Calculated properties

At the PBEsol level, TaGaSr2O6 (#87) shows a V/N of 12 Å³/atom. When it is measured, the volume is 12.27 Å³/atom (298 K, diffraction). According to PBEsol, SrAl2Ge2 (P-3m1) has a V/N of 23 Å³/atom. According to PBE, rhombohedral PbCsF3 has a V/N of 23 Å³/atom. As measured, it has a volume of 21.84 Å³/atom (diffraction). According to PBEsol, SrCu2P2 (I4/mmm) has a V/N of 16 Å³/atom. At the r2SCAN level, IrLi2F (#166) shows a V/N of 11 Å³/atom. According to PBE, AlBP2 (#156) has a V/N of 16 Å³/atom. At the r2SCAN level, FeBiO3 (#33) shows a V/N of 13 Å³/atom. In experiments on FeBiO3 (R3c), the volume is 12.36 Å³/atom (296 K, diffraction). At the PBEsol level, NbP2 (#12) shows a V/N of 16 Å³/atom. According to r2SCAN, InCd2Pt2 (#127) has a V/N of 19 Å³/atom. At the r2SCAN level, YNi2In (Fm-3m) shows a V/N of 17 Å³/atom. According to LDA, B2 PdBe (#221) has a V/N of 11 Å³/atom. In experiments on it, the volume is 11.13 Å³/atom (diffraction). According to r2SCAN, W2Zr (#227) has a V/N of 19 Å³/atom. Experiment gives it a volume of 18.36 Å³/atom (diffraction). According to PBE, Bi2ScU (#166) has a V/N of 30 Å³/atom. According to r2SCAN+rVV10, Zn4TeS3 (I-42m) has a V/N of 21 Å³/atom. At the PBEsol level, B2 CuPd (uniaxial strain ε = +1% along [110]) shows a V/N of 13 Å³/atom. As measured, unstrained CuPd (Pm-3m) has a volume of 13.34 Å³/atom (diffraction). At the r2SCAN level, BeSiS (#62) shows a V/N of 17 Å³/atom. At the r2SCAN level, Cs2TlVO4 (Imm2) shows a V/N of 23 Å³/atom. According to Vashishta (force field), cubic InP (#216) (external pressure of 1 GPa) has a V/N of 25 Å³/atom. When InP (F-43m) at ambient pressure is measured, the volume is 25.27 Å³/atom (diffraction). At the r2SCAN level, ordered PtGe0.5Si0.5 (#123) shows a V/N of 16 Å³/atom. According to HSE06, ordered In0.5Al0.5S (#122) has a V/N of 25 Å³/atom. According to r2SCAN+rVV10, Bi3O4HS (#12) has a V/N of 15 Å³/atom. According to MACE-MPA-0 (machine-learned potential), W2Mo (P-3m1) has a V/N of 16 Å³/atom. At the r2SCAN level, BaY2O4 (Pnma) shows a V/N of 16 Å³/atom. At the r2SCAN level, Pb2Ag5O6 (#5) shows a V/N of 16 Å³/atom. In the lab, Pb2Ag5O6 (P-31m) shows a volume of 15.03 Å³/atom (diffraction).